Simulation summary

We ran hybrid DFT (HSE06) on the sodium strontium silver chloride NaSr2AgCl6 (R3, rhombohedral) and found that its calculated E_g (direct) is 5.071 eV. Measurements on unstrained AgAlS2 (I-42d) find a band gap of 3.13 eV (single crystal, room-temperature gap). We ran AM05 on AgAlS2 (silver aluminum sulfide) (P3m1, trigonal) (+0.5% uniaxial strain along [11-20]) and found that its calculated E_g (direct) is 1.942 eV. We ran r2SCAN+rVV10 on C6H4N2Se (P21/c) (at 1.5 GPa) and found that its calculated E_g (direct) is 3.333 eV. We ran M06-SX on AgTlTe (P4/nmm) and found that its calculated E_g (direct) is 1.610 eV.